BiSeI (Pnma, No. 62)
functional: r2SCAN+D4
cell volume per atom: 33.6 A^3/atom
experiment: volume 32.34 Å³/atom (293 K, diffraction)

Nb<sub>2</sub>IrCu (Pmm2, No. 25)
functional: r2SCAN+D3(BJ)-ATM
cell volume per atom: 15.3 A^3/atom

ScAl<sub>3</sub>C<sub>3</sub> (R-3m, No. 166)
functional: r2SCAN+rVV10
cell volume per atom: 11.6 A^3/atom
experiment: ScAl3C3 (P63/mmc): volume 11.68 Å³/atom (diffraction)

ThSnCl<sub>8</sub> (C2, No. 5)
functional: r2SCAN+rVV10
cell volume per atom: 26.3 A^3/atom

Li<sub>3</sub>InO<sub>3</sub> (P-31m, No. 162)
functional: r2SCAN+rVV10
cell volume per atom: 9.9 A^3/atom
experiment: Li3InO3 (P-3c1): volume 9.91 Å³/atom (diffraction)

ordered Cs<sub>0.5</sub>Rb<sub>0.5</sub>Cl (R-3m, No. 166)
functional: r2SCAN+rVV10
cell volume per atom: 38.1 A^3/atom

antifluorite Na<sub>2</sub>Se, -0.5% equibiaxial strain in (111)
functional: DFT-r2SCAN
cell volume per atom: 25.8 A^3/atom
experiment: unstrained Na2Se (Fm-3m): volume 26.31 Å³/atom (diffraction)

TlScS<sub>2</sub> (P6<sub>3</sub>/mmc, No. 194)
functional: DFT-r2SCAN
cell volume per atom: 23.2 A^3/atom

La<sub>2</sub>Ni<sub>2</sub>Sn (Immm, No. 71)
functional: DFT-r2SCAN
cell volume per atom: 22.3 A^3/atom

CaF<sub>2</sub> (Fm-3m, No. 225)
functional: DFT (LDA)
cell volume per atom: 12.6 A^3/atom
experiment: volume 13.58 Å³/atom (diffraction)

Rb2Sr(O2)2 (Ibam)
functional: DFT-r2SCAN
cell volume per atom: 18.4 A^3/atom

KOsO<sub>3</sub> (R-3, No. 148)
functional: r2SCAN+rVV10
cell volume per atom: 14.6 A^3/atom

cubic BAs (F-43m), +2.25% biaxial strain in the (001) plane
functional: PBE+D3
cell volume per atom: 14.2 A^3/atom
experiment: unstrained BAs (F-43m): volume 13.63 Å³/atom (diffraction)

TlCuF<sub>3</sub> (P4/mmm, No. 123)
functional: DFT-r2SCAN
cell volume per atom: 13.8 A^3/atom

GeAs<sub>4</sub>Te<sub>7</sub> (P-3m1, No. 164)
functional: optB86b-vdW
cell volume per atom: 27.7 A^3/atom

La<sub>4</sub>O<sub>4</sub>SeS (P-3m1, No. 164)
functional: DFT-r2SCAN
cell volume per atom: 20.3 A^3/atom

LaBi<sub>2</sub>O<sub>4</sub>Cl (P4/mmm, No. 123)
functional: DFT-r2SCAN
cell volume per atom: 17.9 A^3/atom

Zn<sub>2</sub>GaSbSe<sub>2</sub> (P3m1, No. 156)
functional: r2SCAN+rVV10
cell volume per atom: 24.6 A^3/atom

La<sub>2</sub>GeI<sub>2</sub> (R-3m, No. 166)
functional: r2SCAN+rVV10
cell volume per atom: 37.5 A^3/atom
experiment: volume 37.51 Å³/atom (diffraction)

CaMg<sub>2</sub>SbAs (P3m1, No. 156), (1,1) superlattice
functional: DFT (LDA)
cell volume per atom: 24.8 A^3/atom

In2AlSb2As (I-4m2)
functional: DFT-r2SCAN
cell volume per atom: 31.0 A^3/atom

YCo<sub>3</sub>O<sub>6</sub> (C2/m, No. 12)
functional: DFT-r2SCAN
cell volume per atom: 10.7 A^3/atom

CaMgPd2 (P4/mmm)
functional: DFT-r2SCAN
cell volume per atom: 18.5 A^3/atom

Pb2GeCl6 (P212121)
functional: r2SCAN+rVV10
cell volume per atom: 25.7 A^3/atom